Measured properties

formula, source, unit-cell volume
"C9H14Cl6N2O4 (P21, 70 atoms per cell, 293 K, diffraction)", measured, "867.6 Å³, or 12.39 Å³ per atom"
"ThTe (CsCl type, Pm-3m, 2 atoms per cell, X-ray diffraction)", measured, "56.09 Å³, or 28.05 Å³ per atom"
"FeH10S2N4O8 (P-1, 25 atoms per cell, 120 K, diffraction)", measured, "219.4 Å³, or 8.78 Å³ per atom"
"Tl2Ba2CaCu2O8 (Tl-2212, tetragonal I4/mmm, I4/mmm, Z = 2, single crystal, X-ray diffraction)", measured, "436.2 Å³, or 14.54 Å³ per atom"
"C12H12Cl4N2O2U (P-1, 33 atoms per cell, 298 K, diffraction)", measured, "426.3 Å³, or 12.92 Å³ per atom"
"KAuS5 (Ibam, Z = 8, diffraction)", measured, "1377 Å³, or 24.59 Å³ per atom"
"SmH2 (CaF2 type, Fm-3m, 12 atoms per cell)", measured, "154.2 Å³, or 12.85 Å³ per atom"
"CuH6C4N3 (P42/n, Z = 8, 293 K, diffraction)", measured, "1114 Å³, or 9.95 Å³ per atom"
"Ti2SiC (P63/mmc, 8 atoms per cell, powder XRD)", measured, "102.9 Å³, or 12.87 Å³ per atom"
"MgAl2O4 (Cmcm, 28 atoms per cell, single crystal, single-crystal X-ray diffraction)", measured, "241.6 Å³, or 8.63 Å³ per atom"
"BP (cubic zinc blende, F-43m, Z = 4, ceramic, powder X-ray diffraction)", measured, "93.27 Å³, or 11.66 Å³ per atom"
"KP2WO8 (P21/c, Z = 4, 293 K, diffraction)", measured, "688.2 Å³, or 14.34 Å³ per atom"
"LaGa3Pd2 (P6/mmm, Z = 1, diffraction)", measured, "109.8 Å³, or 18.29 Å³ per atom"
"Na4Mn2P2O7F6 (P2/c, 42 atoms per cell, 293 K, diffraction)", measured, "506.9 Å³, or 12.07 Å³ per atom"
"ZnS (β (zincblende), F-43m, 8 atoms per cell)", measured, "160.6 Å³, or 20.08 Å³ per atom"
"PrCrO4 (I41/amd, Z = 4, powder X-ray diffraction)", measured, "346.4 Å³, or 14.43 Å³ per atom"
"Mn2TiO4 (cubic spinel, Fd-3m, Z = 8, ceramic, as sintered, X-ray diffraction)", measured, "654 Å³, or 11.68 Å³ per atom"
"CoReO4 (Cmmm, 12 atoms per cell)", measured, "127 Å³, or 10.59 Å³ per atom"
"V3P (ε1 type, P42/n, Z = 8, Guinier powder XRD)", measured, "419.1 Å³, or 13.10 Å³ per atom"
"HgH10C6O2 (P21/c, Z = 4, 173 K, diffraction)", measured, "765.7 Å³, or 10.07 Å³ per atom"
"Ce2O3 (La2O3 type, P-3m1, 5 atoms per cell)", measured, "79.3 Å³, or 15.86 Å³ per atom"
"YbHg (CsCl type, Pm-3m, 2 atoms per cell)", measured, "51.94 Å³, or 25.97 Å³ per atom"
"Cs2NaSmCl6 (Fm-3m, 40 atoms per cell, X-ray powder diffraction)", measured, "1272 Å³, or 31.79 Å³ per atom"
"TbSi2Ag2 (I4/mmm, 10 atoms per cell, diffraction)", measured, "182.9 Å³, or 18.29 Å³ per atom"